Calculated properties

Calculations on tetragonal Zr2FeCoSb2 (I-42d) with DFT-PBE yield a largest atomic magnetic moment of 1.12 μB, a magnetisation μ0M of 0.10 T, a magnitude of the spin polarisation P at the Fermi energy of 99 % and an E(lowest non-FM order) − E(FM) of 12 meV per magnetic atom.

With DFT-r2SCAN, we obtain for tetragonal Y4ScNi2Bi (I4/mcm) a largest atomic magnetic moment of 0.32 μB, a magnetisation μ0M of 0.00 T, a magnitude of the spin polarisation P at the Fermi energy of 0.0 % and an E(lowest non-FM order) − E(FM) of -19 meV per magnetic atom.

Calculations on monoclinic CuMnF4 (P21/c) with DFT-r2SCAN yield a largest atomic magnetic moment of 4.15 μB and a magnetisation μ0M of 0.70 T.

Calculations on triclinic GdWO3N (P1) with r²SCAN+rVV10 yield a largest atomic magnetic moment of 6.87 μB, a magnetisation μ0M of 0.00 T and an E(lowest non-FM order) − E(FM) of -1 meV per magnetic atom.

Calculations on monoclinic BiFeO3 (Cc) with DFT-r2SCAN yield a largest atomic magnetic moment of 3.63 μB, a magnetisation μ0M of 0.00 T and an E(lowest non-FM order) − E(FM) of -215 meV per magnetic atom. Experimentally, BiFeO3 (rhombohedral R3c) has a saturation magnetisation of 0.0149 T (film, 298 K, weak ferromagnetism, maximum field 30 kOe, substrate contribution subtracted, magnetic hysteresis loop). Experimentally, BiFeO3 (R3c) has an ordered moment of 3.9 μB (for Fe, give or take 0.2, including the spin that spreads onto neighbouring oxygen, at 5 K, by inelastic neutron scattering, on a single crystal).

Calculations on tetragonal MgMnGe (P4/nmm) with DFT-PBE yield a largest atomic magnetic moment of 3.59 μB, a magnetisation μ0M of 0.00 T, a magnitude of the spin polarisation P at the Fermi energy of 0.0 % and an E(lowest non-FM order) − E(FM) of -238 meV per magnetic atom. Measurements on MgMnGe (P4/nmm) find an ordered moment of 3.3 μB (powder, for Mn, 2 K, neutron diffraction).

With DFT-r2SCAN, we obtain for cubic GdCu4Ag (F-43m) (remark: the magnetic order is undecided) a largest atomic magnetic moment of 7.08 μB, a magnetisation μ0M of 0.00 T, a magnitude of the spin polarisation P at the Fermi energy of 0.0 % and an E(lowest non-FM order) − E(FM) of -2 meV per magnetic atom.

With DFT-PBEsol, we obtain for Ca3Cu2FeN4 (P-4m2) a largest atomic magnetic moment of 1.36 μB, a magnetisation μ0M of 0.00 T, a magnitude of the spin polarisation P at the Fermi energy of 0.0 % and an E(lowest non-FM order) − E(FM) of -92 meV per magnetic atom.